DFT results

crystal & space group & system & functional & result & measured \\
\hline
C16H14F6N4O6S2Te2 & P-1 & - & HSE06 hybrid DFT & calculated minimum vertical gap between the valence and conduction bands 2.08 eV; calculated band gap including spin-orbit coupling 2.00 eV; calculated SOC-corrected minimum direct gap 2.08 eV & - \\
UNa$_2$KF$_6$ & R3 & - & HSE06 hybrid DFT & calculated minimum vertical gap between the valence and conduction bands 2.16 eV & - \\
Pb(BF4)Br & C2/m & - & r²SCAN+rVV10 & calculated minimum vertical gap between the valence and conduction bands 4.31 eV; calculated band gap including spin-orbit coupling 3.53 eV & - \\
triclinic KNa(HNO$_{3}$)$_{4}$(NO$_{3}$)$_{2}$ & No. 1 & - & HSE06 hybrid DFT & calculated minimum vertical gap between the valence and conduction bands 4.93 eV & - \\
monoclinic Cs$_{4}$Cu$_{2}$Mg$_{2}$Ga$_{2}$Se$_{5}$S$_{3}$ & No. 5 & - & HSEsol & calculated minimum vertical gap between the valence and conduction bands 2.30 eV; D$_{calc}$ 4.68 g/cm^3; decomposition energy (negative if stable) 63 meV atom⁻¹ & - \\
monoclinic VO(AsO$_{4}$) & No. 9 & - & HSE06 hybrid DFT & calculated minimum vertical gap between the valence and conduction bands 3.67 eV; calculated band gap including spin-orbit coupling 3.67 eV & - \\
monoclinic BiMgF$_{5}$ & No. 15 & - & HSE06 hybrid DFT & calculated minimum vertical gap between the valence and conduction bands 6.64 eV; calculated band gap including spin-orbit coupling 5.63 eV; calculated SOC-corrected minimum direct gap 5.81 eV & - \\
perovskite TlCrO$_{3}$ & - & - & HSE06 hybrid DFT & calculated minimum vertical gap between the valence and conduction bands 1.69 eV; calculated band gap including spin-orbit coupling 1.41 eV & - \\
orthorhombic FrCu$_{2}$Cl$_{3}$ & No. 63 & - & HSE06 hybrid DFT & calculated minimum vertical gap between the valence and conduction bands 3.28 eV; calculated band gap including spin-orbit coupling 3.26 eV; calculated SOC-corrected minimum direct gap 3.26 eV & - \\
NaSrYH6 & P3 & - & HSE06 hybrid DFT & calculated minimum vertical gap between the valence and conduction bands 4.73 eV & - \\
monoclinic RbYbP$_{4}$O$_{12}$ & No. 14 & - & r2SCAN meta-GGA & calculated minimum vertical gap between the valence and conduction bands 1.09 eV; calculated band gap including spin-orbit coupling 0.84 eV & - \\
CsAgH2Cl4 & I222 & - & HSE06 hybrid DFT & calculated minimum vertical gap between the valence and conduction bands 5.05 eV; calculated band gap including spin-orbit coupling 4.84 eV & - \\
monoclinic CaTi$_{3}$(BO$_{3}$)$_{4}$ & No. 5 & - & HSE06 hybrid DFT & calculated minimum vertical gap between the valence and conduction bands 1.57 eV & - \\
tetragonal Na$_{2}$HAt & No. 129 & - & HSE06 hybrid DFT & calculated minimum vertical gap between the valence and conduction bands 3.97 eV; calculated band gap including spin-orbit coupling 3.31 eV; calculated SOC-corrected minimum direct gap 3.31 eV & - \\
K3HfS3 & C2/m & - & HSE06 hybrid DFT & calculated minimum vertical gap between the valence and conduction bands 1.00 eV; calculated band gap including spin-orbit coupling 0.78 eV; calculated SOC-corrected minimum direct gap 1.00 eV & - \\
trigonal CdZnO$_{2}$ & No. 156 & - & HSE06 hybrid DFT & calculated minimum vertical gap between the valence and conduction bands 1.54 eV; calculated band gap including spin-orbit coupling 1.25 eV & - \\
orthorhombic Ba(OH)I & No. 62 & - & HSE06 hybrid DFT & calculated minimum vertical gap between the valence and conduction bands 5.27 eV; calculated band gap including spin-orbit coupling 4.95 eV & - \\
CdGa2Te2Se2 & C2 & - & HSE06 hybrid DFT & calculated minimum vertical gap between the valence and conduction bands 1.96 eV; calculated band gap including spin-orbit coupling 1.79 eV; calculated SOC-corrected minimum direct gap 1.79 eV & - \\
Y2MgSe4 & Fd-3m & - & HSE06 hybrid DFT & calculated minimum vertical gap between the valence and conduction bands 2.17 eV; calculated band gap including spin-orbit coupling 2.02 eV & - \\
Cl$_8$H$_2$RbV & P$\bar{1}$, triclinic & - & HSE06 hybrid DFT & calculated minimum vertical gap between the valence and conduction bands 2.02 eV; calculated band gap including spin-orbit coupling 1.95 eV & - \\
BaZn(BO3)F & P-6 & - & HSE06 hybrid DFT & calculated minimum vertical gap between the valence and conduction bands 6.10 eV; calculated band gap including spin-orbit coupling 5.46 eV & optical gap = 5.56 eV (UV cut-off) \\
antifluorite K$_{2}$Se & - & using the r2SCAN-rVV10 relaxed structure & G0W0@r²SCAN & calculated minimum vertical gap between the valence and conduction bands 4.20 eV & - \\
monoclinic CsH$_{2}$PO$_{4}$ & No. 14 & - & HSE06 hybrid DFT & calculated minimum vertical gap between the valence and conduction bands 7.15 eV; calculated band gap including spin-orbit coupling 7.07 eV & - \\
K2Mn(SO4)F3 & P21/c & - & r²SCAN+U & calculated minimum vertical gap between the valence and conduction bands 1.97 eV & - \\